With DFT (r2SCAN), we obtain for tetragonal NiZnSn (P4/nmm) a V/N of 16.4 Å3/atom.

Calculations on monoclinic Na5Co3F14 (P2_1/c) with r2SCAN+U yield a V/N of 12.3 Å3/atom.

Calculations on orthorhombic Sc2GaP (Cmcm) ((001) in-plane biaxial strain of +0.5%) with optPBE-vdW yield a V/N of 19.8 Å3/atom.

With r2SCAN+rVV10, we obtain for rhombohedral La2RhSi (R3m) a V/N of 29.1 Å3/atom.

With DFT (r2SCAN), we obtain for cubic LiZrPtTl (F-43m) a V/N of 17.6 Å3/atom.

Calculations on BaSi3 (P63/mmc) with DFT (r2SCAN) yield a V/N of 23.4 Å3/atom.

Calculations on Ge7S2SeTe4 (R3m) (+0.8% biaxial strain in the (0001) plane) with DFT (r2SCAN) yield a V/N of 25.4 Å3/atom.

Calculations on Ti3Pd4Si4 (Immm) with DFT (r2SCAN) yield a V/N of 15.0 Å3/atom.

With DFT (r2SCAN), we obtain for monoclinic Eu3Zr(PO4)4 (Cm) a V/N of 12.3 Å3/atom.

With DFT (r2SCAN), we obtain for orthorhombic Nb2W (Fmmm) a V/N of 17.2 Å3/atom.

With DFT (r2SCAN), we obtain for Al10Ge2O19 (Cmc21) a V/N of 11.2 Å3/atom.

With DFT (r2SCAN), we obtain for La2ScAg (Imm2) a V/N of 29.1 Å3/atom.

Calculations on triclinic InGaSTe (P1) with rVV10 yield a V/N of 28.7 Å3/atom.

Calculations on γ-lithium metaborate with r2SCAN+rVV10 yield a V/N of 7.1 Å3/atom. Experiment gives LiBO2 (P21/c) a volume of 9.26 Å³/atom (diffraction).

With SevenNet-l3i5 (machine-learned potential), we obtain for Zr2VTa (R-3m) (remark: not the ground state) a V/N of 19.5 Å3/atom.

With DFT (r2SCAN), we obtain for β-magnesium silver antimonide a V/N of 22.2 Å3/atom. In experiments on MgAgSb (I-4c2), the volume is 22.27 Å³/atom (diffraction).